## BaFe3(PO4)3 (Imma)
r2SCAN+U results
phonon contribution to the entropy (T = 50 K): 19 J/(mol K)
phonon contribution to the entropy (T = 100 K): 80 J/(mol K)
phonon contribution to the entropy (T = 200 K): 213 J/(mol K)
phonon contribution to the entropy (T = 298 K): 327 J/(mol K)
phonon contribution to the entropy (T = 600 K): 587 J/(mol K)
phonon contribution to the entropy (T = 1000 K): 809 J/(mol K)

## (NH4)2SrFe(CN)6·2H2O (C2/c)
r2SCAN+rVV10 results
phonon contribution to the entropy (T = 50 K): 48 J/(mol K)
phonon contribution to the entropy (T = 100 K): 144 J/(mol K)
phonon contribution to the entropy (T = 200 K): 327 J/(mol K)
phonon contribution to the entropy (T = 298 K): 477 J/(mol K)
phonon contribution to the entropy (T = 600 K): 801 J/(mol K)
phonon contribution to the entropy (T = 1000 K): 1086 J/(mol K)

## LaRh2B2C (I4/mmm)
r2SCAN meta-GGA results
phonon contribution to the entropy (T = 50 K): 11.4 J/(mol K)
phonon contribution to the entropy (T = 100 K): 40.2 J/(mol K)
phonon contribution to the entropy (T = 200 K): 94.8 J/(mol K)
phonon contribution to the entropy (T = 298 K): 138.0 J/(mol K)
phonon contribution to the entropy (T = 600 K): 228.6 J/(mol K)
phonon contribution to the entropy (T = 1000 K): 301.2 J/(mol K)

## SrIrGe3 (I4mm)
r2SCAN meta-GGA results
phonon contribution to the entropy (T = 50 K): 21.5 J/(mol K)
phonon contribution to the entropy (T = 100 K): 68.5 J/(mol K)
phonon contribution to the entropy (T = 200 K): 140.0 J/(mol K)
phonon contribution to the entropy (T = 298 K): 186.5 J/(mol K)
phonon contribution to the entropy (T = 600 K): 271.5 J/(mol K)
phonon contribution to the entropy (T = 1000 K): 335.0 J/(mol K)

## CdZn4Se5 (R3m)
r2SCAN meta-GGA results
phonon contribution to the entropy (T = 50 K): 55 J/(mol K)
phonon contribution to the entropy (T = 100 K): 144 J/(mol K)
phonon contribution to the entropy (T = 200 K): 284 J/(mol K)
phonon contribution to the entropy (T = 298 K): 377 J/(mol K)
phonon contribution to the entropy (T = 600 K): 546 J/(mol K)
phonon contribution to the entropy (T = 1000 K): 673 J/(mol K)

## CsRbWS4 (P21/m)
r2SCAN+rVV10 results
phonon contribution to the entropy (T = 50 K): 59.5 J/(mol K)
phonon contribution to the entropy (T = 100 K): 127.4 J/(mol K)
phonon contribution to the entropy (T = 200 K): 219.1 J/(mol K)
phonon contribution to the entropy (T = 298 K): 280.7 J/(mol K)
phonon contribution to the entropy (T = 600 K): 396.2 J/(mol K)
phonon contribution to the entropy (T = 1000 K): 484.4 J/(mol K)

## CsAlF4 (P-62m)
r2SCAN meta-GGA results
phonon contribution to the entropy (T = 50 K): 20.4 J/(mol K)
phonon contribution to the entropy (T = 100 K): 52.2 J/(mol K)
phonon contribution to the entropy (T = 200 K): 109.2 J/(mol K)
phonon contribution to the entropy (T = 298 K): 154.2 J/(mol K)
phonon contribution to the entropy (T = 600 K): 247.2 J/(mol K)
phonon contribution to the entropy (T = 1000 K): 321.0 J/(mol K)

## Na2BaSi2O6 (P21)
r2SCAN meta-GGA results
phonon contribution to the entropy (T = 50 K): 20 J/(mol K)
phonon contribution to the entropy (T = 100 K): 65 J/(mol K)
phonon contribution to the entropy (T = 200 K): 154 J/(mol K)
phonon contribution to the entropy (T = 298 K): 227 J/(mol K)
phonon contribution to the entropy (T = 600 K): 383 J/(mol K)
phonon contribution to the entropy (T = 1000 K): 514 J/(mol K)

## YCoC (P42/mmc)
r2SCAN meta-GGA results
phonon contribution to the entropy (T = 50 K): 4.8 J/(mol K)
phonon contribution to the entropy (T = 100 K): 20.1 J/(mol K)
phonon contribution to the entropy (T = 200 K): 48.9 J/(mol K)
phonon contribution to the entropy (T = 298 K): 71.1 J/(mol K)
phonon contribution to the entropy (T = 600 K): 117.0 J/(mol K)
phonon contribution to the entropy (T = 1000 K): 153.6 J/(mol K)

## Ni4Ta2O9 (P-3c1)
r2SCAN+U results
phonon contribution to the entropy (T = 50 K): 15 J/(mol K)
phonon contribution to the entropy (T = 100 K): 63 J/(mol K)
phonon contribution to the entropy (T = 200 K): 180 J/(mol K)
phonon contribution to the entropy (T = 298 K): 284 J/(mol K)
phonon contribution to the entropy (T = 600 K): 508 J/(mol K)
phonon contribution to the entropy (T = 1000 K): 692 J/(mol K)

## C12H10Cl2HgN2O4 (P-1)
r2SCAN+rVV10 results
phonon contribution to the entropy (T = 100 K): 161 J/(mol K)
phonon contribution to the entropy (T = 200 K): 307 J/(mol K)
phonon contribution to the entropy (T = 298 K): 422 J/(mol K)
phonon contribution to the entropy (T = 600 K): 713 J/(mol K)
phonon contribution to the entropy (T = 1000 K): 1004 J/(mol K)

## zinc-blende GaAs (F-43m)
r2SCAN meta-GGA results
phonon contribution to the entropy (T = 50 K): 6.8 J/(mol K)
phonon contribution to the entropy (T = 100 K): 21.2 J/(mol K)
phonon contribution to the entropy (T = 200 K): 46.6 J/(mol K)
phonon contribution to the entropy (T = 298 K): 64.4 J/(mol K)
phonon contribution to the entropy (T = 600 K): 97.8 J/(mol K)
phonon contribution to the entropy (T = 1000 K): 123.0 J/(mol K)
experimental value: standard entropy 64.2 J/(mol K) (298.15 K, evaluated compilation)

## Li10Zn4O9 (P42/nmc)
r2SCAN meta-GGA results
phonon contribution to the entropy (T = 50 K): 14 J/(mol K)
phonon contribution to the entropy (T = 100 K): 64 J/(mol K)
phonon contribution to the entropy (T = 200 K): 214 J/(mol K)
phonon contribution to the entropy (T = 298 K): 361 J/(mol K)
phonon contribution to the entropy (T = 600 K): 699 J/(mol K)
phonon contribution to the entropy (T = 1000 K): 978 J/(mol K)

## YTeF (P4/nmm)
r2SCAN+rVV10 results
phonon contribution to the entropy (T = 50 K): 10.8 J/(mol K)
phonon contribution to the entropy (T = 100 K): 35.4 J/(mol K)
phonon contribution to the entropy (T = 200 K): 75.9 J/(mol K)
phonon contribution to the entropy (T = 298 K): 103.2 J/(mol K)
phonon contribution to the entropy (T = 600 K): 153.9 J/(mol K)
phonon contribution to the entropy (T = 1000 K): 191.7 J/(mol K)

## Na2PtF6 (P321)
r2SCAN meta-GGA results
phonon contribution to the entropy (T = 50 K): 28.8 J/(mol K)
phonon contribution to the entropy (T = 100 K): 77.4 J/(mol K)
phonon contribution to the entropy (T = 200 K): 168.3 J/(mol K)
phonon contribution to the entropy (T = 298 K): 238.5 J/(mol K)
phonon contribution to the entropy (T = 600 K): 379.8 J/(mol K)
phonon contribution to the entropy (T = 1000 K): 491.4 J/(mol K)

## LaScS3 (Pnma)
r2SCAN meta-GGA results
phonon contribution to the entropy (T = 50 K): 14.5 J/(mol K)
phonon contribution to the entropy (T = 100 K): 47.5 J/(mol K)
phonon contribution to the entropy (T = 200 K): 108.5 J/(mol K)
phonon contribution to the entropy (T = 298 K): 152.5 J/(mol K)
phonon contribution to the entropy (T = 600 K): 235.5 J/(mol K)
phonon contribution to the entropy (T = 1000 K): 298.5 J/(mol K)

## Ta4Fe2N (Fd-3m)
r2SCAN meta-GGA results
phonon contribution to the entropy (T = 50 K): 14.0 J/(mol K)
phonon contribution to the entropy (T = 100 K): 59.5 J/(mol K)
phonon contribution to the entropy (T = 200 K): 140.7 J/(mol K)
phonon contribution to the entropy (T = 298 K): 199.5 J/(mol K)
phonon contribution to the entropy (T = 600 K): 313.6 J/(mol K)
phonon contribution to the entropy (T = 1000 K): 401.1 J/(mol K)

## MgUB2O7 (Pbcm)
r2SCAN meta-GGA results
phonon contribution to the entropy (T = 50 K): 15 J/(mol K)
phonon contribution to the entropy (T = 100 K): 52 J/(mol K)
phonon contribution to the entropy (T = 200 K): 126 J/(mol K)
phonon contribution to the entropy (T = 298 K): 189 J/(mol K)
phonon contribution to the entropy (T = 600 K): 333 J/(mol K)
phonon contribution to the entropy (T = 1000 K): 460 J/(mol K)

## Ba3Y(BO3)3 (R-3)
r2SCAN meta-GGA results
phonon contribution to the entropy (T = 50 K): 32 J/(mol K)
phonon contribution to the entropy (T = 100 K): 106 J/(mol K)
phonon contribution to the entropy (T = 200 K): 237 J/(mol K)
phonon contribution to the entropy (T = 298 K): 338 J/(mol K)
phonon contribution to the entropy (T = 600 K): 558 J/(mol K)
phonon contribution to the entropy (T = 1000 K): 744 J/(mol K)

## HgCd2Se3 (Cc)
r2SCAN+rVV10 results
phonon contribution to the entropy (T = 50 K): 64.8 J/(mol K)
phonon contribution to the entropy (T = 100 K): 129.6 J/(mol K)
phonon contribution to the entropy (T = 200 K): 219.0 J/(mol K)
phonon contribution to the entropy (T = 298 K): 276.0 J/(mol K)
phonon contribution to the entropy (T = 600 K): 378.6 J/(mol K)
phonon contribution to the entropy (T = 1000 K): 454.8 J/(mol K)

## BaZnGe (P63/mmc)
r2SCAN meta-GGA results
phonon contribution to the entropy (T = 50 K): 20.1 J/(mol K)
phonon contribution to the entropy (T = 100 K): 54.0 J/(mol K)
phonon contribution to the entropy (T = 200 K): 99.9 J/(mol K)
phonon contribution to the entropy (T = 298 K): 128.4 J/(mol K)
phonon contribution to the entropy (T = 600 K): 180.0 J/(mol K)
phonon contribution to the entropy (T = 1000 K): 218.1 J/(mol K)

## Ho2OSeF2 (P63/m)
r2SCAN meta-GGA results
phonon contribution to the entropy (T = 50 K): 13.2 J/(mol K)
phonon contribution to the entropy (T = 100 K): 47.4 J/(mol K)
phonon contribution to the entropy (T = 200 K): 112.2 J/(mol K)
phonon contribution to the entropy (T = 298 K): 161.4 J/(mol K)
phonon contribution to the entropy (T = 600 K): 258.6 J/(mol K)
phonon contribution to the entropy (T = 1000 K): 333.6 J/(mol K)

## Sr2SmNbO6 (P21/c)
r2SCAN meta-GGA results
phonon contribution to the entropy (T = 50 K): 20 J/(mol K)
phonon contribution to the entropy (T = 100 K): 70 J/(mol K)
phonon contribution to the entropy (T = 200 K): 167 J/(mol K)
phonon contribution to the entropy (T = 298 K): 243 J/(mol K)
phonon contribution to the entropy (T = 600 K): 399 J/(mol K)
phonon contribution to the entropy (T = 1000 K): 522 J/(mol K)

## La3Ga3Al2SnO14 (P321)
r2SCAN meta-GGA results
phonon contribution to the entropy (T = 50 K): 39 J/(mol K)
phonon contribution to the entropy (T = 100 K): 129 J/(mol K)
phonon contribution to the entropy (T = 200 K): 313 J/(mol K)
phonon contribution to the entropy (T = 298 K): 467 J/(mol K)
phonon contribution to the entropy (T = 600 K): 807 J/(mol K)
phonon contribution to the entropy (T = 1000 K): 1083 J/(mol K)